Calculated properties

We ran r²SCAN on LuYO2(O2) (Cm) and found that its pressure dependence ∂νi/∂P of the highest-frequency vibration is 4.1 cm-1/GPa, its −d ln ω_max/d ln V is 0.75, its γ_min for phonon modes with ω ≥ 50 cm-1 is 0.75 and its modulus of volume elasticity is 164 GPa.
When CuAu-I-type MnPt is calculated with r²SCAN, the pressure dependence ∂νi/∂P of the highest-frequency vibration is 3.0 cm-1/GPa, the −d ln ω_max/d ln V is 2.45, the γ_min for phonon modes with ω ≥ 50 cm-1 is 2.11 and the modulus of volume elasticity is 180 GPa.
We ran r2SCAN+rVV10 on rhombohedral Sb2Te3 and found that its pressure dependence ∂νi/∂P of the highest-frequency vibration is 1.9 cm-1/GPa, its −d ln ω_max/d ln V is 0.31, its γ_min for phonon modes with ω ≥ 50 cm-1 is 0.1 and its modulus of volume elasticity is 28 GPa. Experiment gives it a bulk modulus of 36.1 GPa (alpha, rhombohedral, powder, equation of state from earlier experiments).
We ran r²SCAN on rhombohedral In2O3 and found that its pressure dependence ∂νi/∂P of the highest-frequency vibration is 5.4 cm-1/GPa, its −d ln ω_max/d ln V is 1.54, its γ_min for phonon modes with ω ≥ 50 cm-1 is 0.65 and its modulus of volume elasticity is 174 GPa. Experimentally, it has a bulk modulus of 176 GPa (powder, room-temperature X-ray diffraction in a diamond anvil cell).
We ran r²SCAN on LiTaO2 (P6_3/mmc) and found that its pressure dependence ∂νi/∂P of the highest-frequency vibration is 4.2 cm-1/GPa, its −d ln ω_max/d ln V is 1.01, its γ_min for phonon modes with ω ≥ 50 cm-1 is 0.66 and its modulus of volume elasticity is 165 GPa.
When Ni5Ir (P-62m) is calculated with r²SCAN, the pressure dependence ∂νi/∂P of the highest-frequency vibration is 3.0 cm-1/GPa, the −d ln ω_max/d ln V is 2.65, the γ_min for phonon modes with ω ≥ 50 cm-1 is 1.8 and the modulus of volume elasticity is 240 GPa.
We ran r²SCAN on ordered In0.75Al0.25P (P-43m) and found that its pressure dependence ∂νi/∂P of the highest-frequency vibration is 8.6 cm-1/GPa, its −d ln ω_max/d ln V is 1.62, its γ_min for phonon modes with ω ≥ 50 cm-1 is -1.4 and its modulus of volume elasticity is 74 GPa.
When MgHf2O5 (Cmcm) is calculated with r²SCAN, the pressure dependence ∂νi/∂P of the highest-frequency vibration is 5.0 cm-1/GPa, the −d ln ω_max/d ln V is 1.07, the γ_min for phonon modes with ω ≥ 50 cm-1 is -3.5 and the modulus of volume elasticity is 160 GPa.
We ran r²SCAN on La3AlVS7 (P6_3) and found that its pressure dependence ∂νi/∂P of the highest-frequency vibration is 8.7 cm-1/GPa, its −d ln ω_max/d ln V is 1.07, its γ_min for phonon modes with ω ≥ 50 cm-1 is -0.1 and its modulus of volume elasticity is 58 GPa.
When Y2MgSe4 (Fd-3m) is calculated with r2SCAN+rVV10, the pressure dependence ∂νi/∂P of the highest-frequency vibration is 10.9 cm-1/GPa, the −d ln ω_max/d ln V is 2.46, the γ_min for phonon modes with ω ≥ 50 cm-1 is -0.6 and the modulus of volume elasticity is 58 GPa.
When FeSi (Pm-3m) is calculated with r²SCAN, the pressure dependence ∂νi/∂P of the highest-frequency vibration is 3.2 cm-1/GPa, the −d ln ω_max/d ln V is 2.55, the γ_min for phonon modes with ω ≥ 50 cm-1 is 2.55 and the modulus of volume elasticity is 268 GPa. Experimentally, it has a bulk modulus of 225 GPa (powder, experimental equation of state to 67 GPa).
When D022 TaNi3 (I4/mmm) is calculated with r²SCAN, the pressure dependence ∂νi/∂P of the highest-frequency vibration is 2.1 cm-1/GPa, the −d ln ω_max/d ln V is 1.99, the γ_min for phonon modes with ω ≥ 50 cm-1 is 1.79 and the modulus of volume elasticity is 243 GPa.
When YAlO3 (Pnma) is calculated with r²SCAN, the pressure dependence ∂νi/∂P of the highest-frequency vibration is 5.5 cm-1/GPa, the −d ln ω_max/d ln V is 1.56, the γ_min for phonon modes with ω ≥ 50 cm-1 is -0.17 and the modulus of volume elasticity is 209 GPa. As measured, it has a bulk modulus of 204 GPa (room-temperature measured value quoted from Poirier).
When Cu2GeSeS2 (Imm2) is calculated with r²SCAN, the pressure dependence ∂νi/∂P of the highest-frequency vibration is 6.7 cm-1/GPa, the −d ln ω_max/d ln V is 1.33, the γ_min for phonon modes with ω ≥ 50 cm-1 is -0.8 and the modulus of volume elasticity is 77 GPa.
We ran r²SCAN on CaCu5-type YCu5 (P6/mmm) and found that its pressure dependence ∂νi/∂P of the highest-frequency vibration is 5.1 cm-1/GPa, its −d ln ω_max/d ln V is 2.35, its γ_min for phonon modes with ω ≥ 50 cm-1 is 0.1 and its modulus of volume elasticity is 123 GPa.
When GdRe4Si2 (Pnnm) is calculated with r²SCAN, the pressure dependence ∂νi/∂P of the highest-frequency vibration is 3.1 cm-1/GPa, the −d ln ω_max/d ln V is 1.79, the γ_min for phonon modes with ω ≥ 50 cm-1 is 1.01 and the modulus of volume elasticity is 251 GPa.
We ran r²SCAN on TbIr2B2 (Fddd) and found that its pressure dependence ∂νi/∂P of the highest-frequency vibration is 6.1 cm-1/GPa, its −d ln ω_max/d ln V is 1.53, its γ_min for phonon modes with ω ≥ 50 cm-1 is 0.06 and its modulus of volume elasticity is 209 GPa.
When ScFe4P2 (P4_2/mnm) is calculated with r²SCAN, the pressure dependence ∂νi/∂P of the highest-frequency vibration is 4.0 cm-1/GPa, the −d ln ω_max/d ln V is 1.22 and the modulus of volume elasticity is 129 GPa.
We ran r²SCAN on Y7ScO12 (C2/c) and found that its pressure dependence ∂νi/∂P of the highest-frequency vibration is 5.5 cm-1/GPa, its −d ln ω_max/d ln V is 1.39, its γ_min for phonon modes with ω ≥ 50 cm-1 is -0.7 and its modulus of volume elasticity is 151 GPa.
We ran r2SCAN+U on andradite (Ca3Fe2Si3O12) and found that its pressure dependence ∂νi/∂P of the highest-frequency vibration is 4.9 cm-1/GPa, its −d ln ω_max/d ln V is 0.76, its γ_min for phonon modes with ω ≥ 50 cm-1 is 0.47 and its modulus of volume elasticity is 155 GPa. As measured, it has a bulk modulus of 157 GPa (andradite, garnet, single crystal, 298 K, adiabatic, 96 mol% andradite).
We ran r²SCAN on ordered ZnSe0.75S0.25 (P-43m) and found that its pressure dependence ∂νi/∂P of the highest-frequency vibration is 7.3 cm-1/GPa, its −d ln ω_max/d ln V is 1.74, its γ_min for phonon modes with ω ≥ 50 cm-1 is -1.2 and its modulus of volume elasticity is 68 GPa.
We ran r²SCAN on Sr2GeO4 (Fddd) and found that its pressure dependence ∂νi/∂P of the highest-frequency vibration is 6.0 cm-1/GPa, its −d ln ω_max/d ln V is 0.69, its γ_min for phonon modes with ω ≥ 50 cm-1 is -1.8 and its modulus of volume elasticity is 85 GPa.
We ran r²SCAN on Y2Zr2N3 (C2/m) and found that its pressure dependence ∂νi/∂P of the highest-frequency vibration is 4.5 cm-1/GPa, its −d ln ω_max/d ln V is 1.33, its γ_min for phonon modes with ω ≥ 50 cm-1 is 0.66 and its modulus of volume elasticity is 156 GPa.
When NiAl3 (Pnma) is calculated with r²SCAN, the pressure dependence ∂νi/∂P of the highest-frequency vibration is 5.4 cm-1/GPa, the −d ln ω_max/d ln V is 1.61, the γ_min for phonon modes with ω ≥ 50 cm-1 is 0.8 and the modulus of volume elasticity is 125 GPa.